compound; symmetry; system; theory; cell volume per atom [Å^3/atom]; measured
La5Co2Au; I4/mcm; -; r²SCAN; 27; -
Co3Ni3Ge2Si4; Pm; under 16 GPa pressure; r²SCAN; 11; -
CaTi2O5; Pmmn; -; PBEsol; 13; -
Np2MnIr3; R-3m; -; r²SCAN; 18; -
Zr3Pd4Sb2As2; I-42m; -; MACE-MPA-0 (machine-learned potential); 22; -
Cs2V3MoF12; R-3m; -; r²SCAN+U; 17; -
Ca7PbTe8F48; R3m; -; r²SCAN0; 19; -
V6CSb2Te2; R-3m; -; PBEsol; 17; -
LaPdSb; F-43m; -; AM05; 26; -
HfZr2Ti2O10; R3m; under 5 GPa pressure; SevenNet-0 (machine-learned potential); 10; -
Au2AgIn; P4/mmm; -; PET-OMAD-S (machine-learned potential); 18; -
Mg2TaAl5; I4/mmm; -; r²SCAN; 17; -
Be2Al2Si2P5N; P1; -2.4% strain applied along the [100] axis; r²SCAN; 16; -
BaSrMgWN4; P21/m; -; r²SCAN; 16; -
alpha′-Ga2S3; Cc; -1% strain applied along the [010] axis; HSE06; 22; unstrained Ga2S3 (Cc): volume 21.34 Å³/atom (294 K, diffraction)
Mn2CuSnS4; I-42m; -; PBEsol; 20; -
ZnAl2O4; R-3; -; r²SCAN0; 12; ZnAl2O4 (Fd-3m): volume 9.44 Å³/atom (diffraction)
C12H6N4; P21/c; -; r²SCAN+rVV10; 10; volume 11.00 Å³/atom (120 K, diffraction)
Zn16PO15; Cm; -; B3LYP; 13; -
Ba3Pt2Te; P63/mmc; -; r²SCAN+rVV10; 35; -
Sn2Pb3Se3Te2; R-3m; -; PET-MAD-S 1.6 (machine-learned potential); 31; -
ZrCoIrZn; F-43m; -; r²SCAN; 15; -
MgPd5Zn2; I4/mmm; -; r²SCAN; 15; -
LuAu4Sn; P6/mmm; -; HSE06; 20; -
Ca4Sn2N; I41/amd; -; r²SCAN; 25; -
DyFe4Si2; Pnnm; -; r²SCAN; 14; -
Cs2LiLuI6; P4/mmm; P4/mmm atomic arrangement with 33% mixed pairs; r²SCAN; 44; -
NaSc(SeO3)2; Pnma; -; r²SCAN; 14; volume 14.24 Å³/atom (298 K, diffraction)
alpha-As2Te3; C2/m; -; r²SCAN+D4; 30; volume 28.47 Å³/atom (diffraction)
Ge7Si; Cm; +0.75% uniaxial strain along [100]; r²SCAN; 23; -
AgGa3As2Se2; P-4m2; (110)-plane biaxial strain: +1.2%; r²SCAN; 24; -
TiMoN2; P63/mmc; spin polarization neglected; r²SCAN; 10; -